Crystal & Space group & Case & Theory & Volume [Å³/atom] & measured \\
\hline
Al7P6Sb & Cm, monoclinic & external pressure of 2 GPa & GFN1-xTB (tight binding) & 21.2 & - \\
HOSc & P2_1/c, monoclinic & - & r2SCAN+rVV10 & 11.0 & - \\
Ga3Ir2RuSc3 & P-62m, hexagonal & - & SevenNet-l3i5 (machine-learned potential) & 16.6 & - \\
AlBa3N3 & P6_3/m, hexagonal & - & DFT (r2SCAN) & 23.2 & - \\
CuLiS & P6_3/mmc, hexagonal & - & DFT (r2SCAN) & 14.8 & - \\
F6RaRe & R-3m, rhombohedral & - & DFT (r2SCAN) & 15.7 & - \\
Al4NiPt2Ru & Cmmm, orthorhombic & - & DFT (r2SCAN) & 13.4 & - \\
Au3MgNi3Sc5 & Imm2, orthorhombic & - & DFT (r2SCAN) & 17.4 & - \\
Al2NP & R3m, rhombohedral & - & hybrid DFT (HSE06) & 14.9 & - \\
Pb5Se6Sn & P-3m1, trigonal & - & DFT (r2SCAN) & 29.1 & - \\
Pd3Pt2Si4 & P3m1, trigonal & external pressure of 2.5 GPa & r2SCAN+D3(BJ)-ATM+SOC & 15.7 & - \\
Ge2S5Sn & P4_12_12, tetragonal & - & DFT-PBEsol & 24.4 & - \\
Si2V & I4/mmm, tetragonal & - & DFT (r2SCAN) & 12.6 & Si2V (P6422): volume 12.82 Å³/atom (diffraction) \\
AmFrO2 & P6_3/mmc, hexagonal & - & DFT (r2SCAN) & 20.5 & - \\
CrTi7 & I4/mmm, tetragonal & - & HSE12s & 16.4 & - \\
OSb2Sr4 & P2_1/m, monoclinic & - & r2SCAN+rVV10 & 32.7 & - \\
Rh3Se2 & C2/c & - & DFT (r2SCAN) & 16.1 & - \\
Ba2F8Np & C2/m, monoclinic & - & r2SCAN+U & 15.6 & - \\
C5Co2GaTi5 & P4/mmm, tetragonal & - & DFT (r2SCAN) & 10.6 & - \\
calcite CaCO3 & R-3c & - & revTPSS & 12.5 & volume 12.29 Å³/atom (298 K, diffraction) \\
Be3SiV2 & P6_3/mmc, hexagonal & - & DFT (r2SCAN) & 10.1 & - \\
Al3B2N3P2 & R3m, rhombohedral & - & DFT-PBEsol & 11.2 & - \\
Sc4AgAl3 & Pmmm & - & DFT-PBEsol & 19.0 & - \\
InS4Sc6 & Cmcm, orthorhombic & - & DFT (r2SCAN) & 19.5 & - \\
Al2Ga2Ni3 & I4/mmm, tetragonal & - & DFT (r2SCAN) & 12.4 & - \\
IrRh2Ti & P4/mmm, tetragonal & - & DFT-PBEsol & 13.8 & - \\
tetragonal Ni3P & - & under uniaxial strain of -1.2% in the [001] direction & DFT-PBEsol & 10.5 & unstrained Ni3P (I-4): volume 10.98 Å³/atom (diffraction) \\
DyLi2NdO2Se2 & P4mm, tetragonal & - & DFT (r2SCAN) & 17.6 & - \\
N3W2 & P3_1, trigonal & - & DFT (r2SCAN) & 10.9 & - \\
Bi2In2Se5 & P-3m1, trigonal & (0001) in-plane biaxial strain of -4.5% & DFT (LDA) & 24.8 & - \\
Ga2In2NSb3 & P3m1, trigonal & - & hybrid DFT (HSE06) & 26.7 & - \\
ordered Cd0.125Mg0.875S0.75Se0.25 & P3m1, trigonal & - & DFT (r2SCAN) & 23.8 & - \\